Calculations on diamond cubic Si in Fd-3m (at 6 GPa) with PBEsol yield a G_Hill of 62.53 GPa, a Young's modulus E in the Hill approximation of 159.5 GPa, a stiffness matrix element C11 of 180.6 GPa, a stiffness matrix element C12 of 87.14 GPa and a stiffness matrix element C44 of 75.99 GPa. When Si (Fd-3m) at ambient pressure is measured, the shear modulus is 68.1 GPa (treated as isotropic solid), the Young's modulus is 169 GPa (along cantilever length) and the C44 is 79.51 GPa (single crystal, 298 K, pure, ultrasonic). When Si (diamond, Fd-3m) at ambient pressure is measured, the C11 is 166 GPa (ultrasonic wave propagation) and the C12 is 63.9 GPa (single crystal, pure).

Calculations on Mo2RuCu in P4mm with PET-OMAD-S (machine-learned potential) yield a G_Hill of 52.75 GPa, a Young's modulus E in the Hill approximation of 148.0 GPa, a stiffness matrix element C11 of 285.7 GPa, a stiffness matrix element C12 of 250.6 GPa, a stiffness matrix element C13 of 209.1 GPa and a stiffness matrix element C33 of 378.4 GPa.

Calculations on MoW in P4/nmm with PET-OMAD-S (machine-learned potential) yield a G_Hill of 107.1 GPa, a Young's modulus E in the Hill approximation of 284.8 GPa, a stiffness matrix element C11 of 436.7 GPa, a stiffness matrix element C12 of 200.2 GPa, a stiffness matrix element C13 of 198.2 GPa and a stiffness matrix element C33 of 437.8 GPa.

Calculations on palladium with PBEsol yield a G_Hill of 52.08 GPa, a Young's modulus E in the Hill approximation of 144.2 GPa, a stiffness matrix element C11 of 246.3 GPa, a stiffness matrix element C12 of 188.4 GPa, a stiffness matrix element C44 of 77.19 GPa and a Poisson's ratio ν_H in the Hill approximation of 0.384. Experiment gives it a shear modulus of 43.44 GPa (fcc (A1)), a Young's modulus of 117 GPa (99.5% purity), a C11 of 227 GPa (cubic, single crystal, 298 K, adiabatic), a C12 of 177.1 GPa (single crystal, 293 K, ultrasonic), a C44 of 71.7 GPa (single crystal) and a Poisson's ratio of 0.39 (fcc, 298 K, annealed).